DFT results

Hf2ZrTiSi4 in Pm | PBEsol | a 5.175 Å | b lattice parameter 3.728 Å | lattice constant c 6.775 Å | ρ 7.729 g cm⁻³ | nearest-neighbor distance averaged over all atoms 2.548 Å | β (conventional cell) 90.61 °
dolomite-type CaB2SnO6 | PBEsol | a 4.877 Å | lattice constant c 16.06 Å | ρ 4.163 g cm⁻³ | nearest-neighbor distance averaged over all atoms 1.549 Å; vs experiment: a = 4.853 Å (nordenskiöldine), density = 4.2 g/cm³ (nordenskioldine, dolomite type, measured specific gravity)
delafossite silver indium oxide in R-3m, +4.5% (0001) biaxial strain | PBEsol | a 3.422 Å | lattice constant c 18.36 Å | ρ 6.815 g cm⁻³ | nearest-neighbor distance averaged over all atoms 2.098 Å | minimum distance from O to its nearest neighbors 2.060 Å | distance from O to its farthest first-shell neighbor 2.214 Å; vs experiment: unstrained AgInO2 (3-layer polytype, R-3m): a = 3.276, c = 18.875 Å (powder X-ray diffraction)
CaMg2Sb2 in P-3m1, under 1 GPa | PBEsol | a 4.612 Å | lattice constant c 7.393 Å | ρ 4.050 g cm⁻³ | nearest-neighbor distance averaged over all atoms 2.901 Å | minimum distance from Sb to its nearest neighbors 2.826 Å | distance from Sb to its farthest first-shell neighbor 3.200 Å; vs experiment: CaMg2Sb2 (Al2CaSi2 type, P-3m1) at ambient pressure: density = 3.95 g/cm³ (direct density measurement); CaMg2Sb2 (CaAl2Si2 type, trigonal, P-3m1) at ambient pressure: a = 4.66, c = 7.58 Å (literature diffraction)
HfWAlC in P-6m2 | r2SCAN | a 3.119 Å | lattice constant c 13.87 Å | ρ 11.41 g cm⁻³ | nearest-neighbor distance averaged over all atoms 2.344 Å
NbW2MoS8 in P3m1, at 2 GPa | PBE+D3(BJ) | a 3.169 Å | lattice constant c 23.53 Å | ρ 6.596 g cm⁻³ | nearest-neighbor distance averaged over all atoms 2.412 Å | minimum distance from W to its nearest neighbors 2.406 Å | distance from W to its farthest first-shell neighbor 2.407 Å
LaB6 in Pm-3m, at 10 GPa | PBEsol | a 4.061 Å | ρ 5.053 g cm⁻³ | nearest-neighbor distance averaged over all atoms 1.812 Å | minimum distance from B to its nearest neighbors 1.616 Å | distance from B to its farthest first-shell neighbor 1.729 Å | relative volume change -4.933 %; vs experiment: LaB6 (Pm-3m) at ambient pressure: a = 4.145 Å; LaB6 (cubic, Pm-3m) at ambient pressure: density = 4.76 g/cm³ (298 K)
rock-salt strontium monoxide | PBEsol | a 5.134 Å | ρ 5.086 g cm⁻³ | nearest-neighbor distance averaged over all atoms 2.567 Å; vs experiment: a = 5.14 Å (rock salt, 298 K), density = 5.04 g/cm³
Cu2Al3 in P-3m1, -2% biaxial strain in the (0001) plane | PBEsol | a 4.016 Å | lattice constant c 5.029 Å | ρ 4.918 g cm⁻³ | nearest-neighbor distance averaged over all atoms 2.456 Å | minimum distance from Al to its nearest neighbors 2.454 Å | distance from Al to its farthest first-shell neighbor 2.914 Å; vs experiment: unstrained Cu2Al3 (P-3m1): a = 4.106, c = 5.094 Å (powder)
NiAs-type IrSn, +1.6% (0001) biaxial strain | PBEsol | a 4.044 Å | lattice constant c 5.520 Å | ρ 13.21 g cm⁻³ | nearest-neighbor distance averaged over all atoms 2.712 Å | minimum distance from Ir to its nearest neighbors 2.712 Å | distance from Ir to its farthest first-shell neighbor 2.760 Å; vs experiment: unstrained IrSn (NiAs type (B8), P63/mmc): a = 3.99, c = 5.57 Å
zincite (zinc monoxide), +1% (0001) biaxial strain | PBEsol | a 3.264 Å | lattice constant c 5.161 Å | ρ 5.677 g cm⁻³ | nearest-neighbor distance averaged over all atoms 1.977 Å | minimum distance from Zn to its nearest neighbors 1.977 Å | distance from Zn to its farthest first-shell neighbor 1.984 Å; vs experiment: unstrained ZnO (P63mc): density = 5.6 g/cm³ (pigment); unstrained ZnO (wurtzite, P63mc): a = 3.249, c = 5.207 Å (298 K, natural zincite)
ZrAgGe in I4/mmm | PBEsol | a 3.876 Å | lattice constant c 14.30 Å | ρ 8.402 g cm⁻³ | nearest-neighbor distance averaged over all atoms 2.721 Å | minimum atomic pair distance r_min 2.712 Å
δ-Al3Ni2 | PBEsol | a 4.003 Å | lattice constant c 4.860 Å | ρ 4.883 g cm⁻³ | nearest-neighbor distance averaged over all atoms 2.417 Å; vs experiment: a = 4.036, c = 4.901 Å (hexagonal), density = 4.9 g/cm³
WC-type molybdenum monophosphide, under 8 GPa | PBEsol | a 3.167 Å | lattice constant c 3.154 Å | ρ 7.692 g cm⁻³ | nearest-neighbor distance averaged over all atoms 2.415 Å | minimum distance from Mo to its nearest neighbors 2.415 Å | distance from Mo to its farthest first-shell neighbor 2.415 Å; vs experiment: MoP (P-6m2) at ambient pressure: density = 7.34 g/cm³; MoP (WC type, P-6m2) at ambient pressure: a = 3.23, c = 3.2 Å
Cu2CdSnTe4 in I-42m | r2SCAN | a 6.255 Å | lattice constant c 12.38 Å | ρ 5.958 g cm⁻³ | nearest-neighbor distance averaged over all atoms 2.645 Å; vs experiment: a = 6.196 Å (tetragonal), density = 6.127 g/cm³ (stannite, 300 K, X-ray)
BaCu2Se2 in I4/mmm, -1% (001) biaxial strain | r2SCAN | a 4.000 Å | lattice constant c 13.29 Å | ρ 6.593 g cm⁻³ | nearest-neighbor distance averaged over all atoms 2.673 Å | minimum distance from Se to its nearest neighbors 2.499 Å | distance from Se to its farthest first-shell neighbor 2.499 Å; vs experiment: unstrained BaCu2Se2 (I4/mmm): a = 4.04 Å